At the LAK level, Ni4ScMg in F-43m shows a volume of 13.6 Å³ per atom. At the rVV10 level, MoTiS4 in R3m (under uniaxial strain of -1.6% in the [1-100] direction) shows a volume of 18.8 Å³ per atom. According to PET-OMat-S (machine-learned potential), TiMo4Al in C2/m (-1.5% uniaxial strain along [001]) has a volume of 15.6 Å³ per atom. At the r2SCAN level, NbRb3Se3Te in R3m shows a volume of 37.9 Å³ per atom. According to r2SCAN, Ni3Ti-type Pd3Ti has a volume of 14.8 Å³ per atom. In experiments on Pd3Ti (Pm-3m), the volume is 13.94 Å³/atom (diffraction). At the r²SCAN+rVV10 level, germanium tetrafluoride in I-43m shows a volume of 14.6 Å³ per atom. In experiments on it, the volume is 16.50 Å³/atom (diffraction). According to PBEsol, PbSn2Si in I-42d (under uniaxial strain of -2% in the [110] direction) has a volume of 31.6 Å³ per atom. According to PET-OMat-S (machine-learned potential), Cu6Ni6Ag2Co in Fmm2 (at 4 gigapascals) has a volume of 11.8 Å³ per atom. At the r2SCAN level, Ir2MnHf in P4/mmm shows a volume of 15.6 Å³ per atom. According to PET-OMat-S (machine-learned potential), AlPu3 in P4mm ((001) plane strained biaxially by +3.6%) has a volume of 21.6 Å³ per atom. According to r2SCAN, Ga3Pt12Sb in P4/mmm has a volume of 15.3 Å³ per atom. According to HSE06, AgGa4AlTe8 in P-42m has a volume of 31.6 Å³ per atom. According to r2SCAN, AlRu2Si in Fm-3m has a volume of 12.6 Å³ per atom. According to r2SCAN, La3AlSn2 in Pnma has a volume of 31.3 Å³ per atom. At the r2SCAN level, Ga3InZn4Zr8 in Immm shows a volume of 18.9 Å³ per atom. According to r²SCAN+rVV10, GeAsTe3 in P21/m has a volume of 28.6 Å³ per atom. According to r2SCAN, Zr2Sc3N4 in C2/m has a volume of 13.1 Å³ per atom. At the r²SCAN+rVV10 level, Al6In6SbAs11 in P222_1 shows a volume of 25.8 Å³ per atom. At the vdW-DF2 level, rock-salt thorium mononitride in Fm-3m shows a volume of 18.5 Å³ per atom. As measured, ThN (Fm-3m) has a volume of 17.01 Å³/atom (diffraction). At the PET-OMat-S (machine-learned potential) level, Ba2AuN in R-3m shows a volume of 29.6 Å³ per atom. At the HISS level, BiSnIn2Ag in P3m1 shows a volume of 27.4 Å³ per atom. At the r2SCAN level, CoCaSr2S6 in P2_1/c (FM) shows a volume of 22.1 Å³ per atom. According to SevenNet-0 (machine-learned potential), cubic strontium ferrate(IV) ((110) plane strained biaxially by -3%) has a volume of 11.6 Å³ per atom. At the HSE06+D3 level, LaOs4Sb12 in Im-3 shows a volume of 22.8 Å³ per atom. According to r2SCAN, PtNi4Se8 in C2/m has a volume of 18.7 Å³ per atom. At the r²SCAN+SOC level, PtZnTi4 in Cmmm shows a volume of 15.9 Å³ per atom. At the PBEsol level, Mg3Hg3Se4Te2 in P3m1 shows a volume of 29.6 Å³ per atom. At the r2SCAN level, HfY2O5 in C2/c shows a volume of 14.1 Å³ per atom. At the HISS level, Sc5Co4Ni in P4/mmm (+1.6% uniaxial strain along [100]) shows a volume of 17.0 Å³ per atom. According to AM05, PdBaO3 in P6_3mc has a volume of 15.2 Å³ per atom. At the vdW-DF3-opt2 level, ZnHg3Te4 in R3m shows a volume of 34.0 Å³ per atom. According to MACE-MPA-0 (machine-learned potential), Sr2SiGeO6 in P2_1 has a volume of 15.4 Å³ per atom.